Within r2SCAN+rVV10, trigonal Cd2EuAs2 (space group P-3m1) is found to have an elongation of the equilibrium crystal shape of 1, a flatness of the equilibrium crystal habit of 1.05, an average surface energy of the equilibrium crystal shape of 0.64 J m⁻², a 5 nm particle formation energy of -0.641 eV atom⁻¹ and an area fraction of {0001} facets in the Wulff shape of 16 %. A (111) surface slab of CdLi (film thickness ~8 Å) was studied in DFT (PBEsol), where its work function φ equals 4.06 eV. alpha-AgSbS2 (space group C2/c) was studied in r2SCAN meta-GGA, where its net magnetization equals 0.00 Bohr magnetons per atom. When KTaO3 (Pm-3m) is measured, the electronic permittivity is 4.592. Within r2SCAN meta-GGA, KTaO3 (space group Pm-3m) is found to have an electronic contribution to the dielectric constant of 4.90, a lowest optical phonon frequency at Γ of 23 1/cm, a wavenumber of the highest vibrational mode at the Brillouin zone center with TO–LO splitting of 798 1/cm and an average polar-mode frequency ⟨ω⟩ of 23 1/cm. Experimentally, CaCrO4 (I41/amd) has a volume of 13.89 Å³/atom (diffraction). Within DFT (PBEsol), zircon-type calcium chromate(VI) is found to have an atomic volume of 13.5 Å^3/atom. Within r2SCAN+U, orthorhombic Li2NiF4 (dilithium nickel tetrafluoride) (space group Cmmm) is found to have a ΔEf of -2.75 eV atom⁻¹. half-Heusler ScPtSb (space group F-43m) was studied in r2SCAN0, where its calculated bandgap energy equals 1.70 eV. Within r2SCAN+rVV10, orthorhombic Sn2Y3Ge3 (space group Cmcm) is found to have a spin polarization of the current (negative for minority spin) of 0.0 %, a r.m.s. velocity on the Fermi surface of 5.23 10⁵ m/s, a smallest principal plasma frequency of 1.41 eV, a ρ0λ of 21.4 10⁻¹⁶ Ω m², a resistivity times electron mean free path along the axis where the product is smallest of 11.9 10⁻¹⁶ Ω m² and a ρλ along the worst axis of 94.8 10⁻¹⁶ Ω m². monoclinic AgPtC3N3 (space group Cc) was studied in r2SCAN meta-GGA, where its electronic contribution to the dielectric constant equals 3.19, its lowest optical phonon frequency at Γ equals 24 1/cm and its wavenumber of the highest vibrational mode at the Brillouin zone center with TO–LO splitting equals 2290 1/cm. In the lab, (As2O5)3(H2O)5 (phase not stated) shows a formation enthalpy of -1007.5 kcal/mol (298 K). Within r2SCAN meta-GGA, H5As3O10 (space group P1) is found to have a ΔEf of -1.13 eV atom⁻¹. Within r2SCAN meta-GGA, tetragonal AgGaGeS4 (silver gallium germanium sulfide) (space group I-4) is found to have a r2SCAN electronic dielectric constant of 5.85. Within r2SCAN meta-GGA, orthorhombic Al2RhLi3 (space group Amm2) is found to have a net magnetization of 0.00 Bohr magnetons per atom. Within r2SCAN+U, tetragonal MnCoK2F6 (space group P4/mmm) is found to have a net magnetization of 0.00 Bohr magnetons per atom. Within r2SCAN meta-GGA, trigonal PbV2O6 (lead(II) metavanadate) (space group P-3) is found to have an energy above the convex hull of competing phases of 1 meV atom⁻¹. As measured, unstrained CdF2 (Fm-3m) has a volume of 13.03 Å³/atom (diffraction). Within r2SCAN meta-GGA, fluorite cadmium difluoride (space group Fm-3m) (ε_biax = +2.4% in the (001) plane) is found to have an atomic volume of 13.5 Å^3/atom. TaRhAl2 (space group P4/mmm) was studied in r2SCAN meta-GGA, where its Debye temperature ΘD from the average sound velocity equals 394.2 K.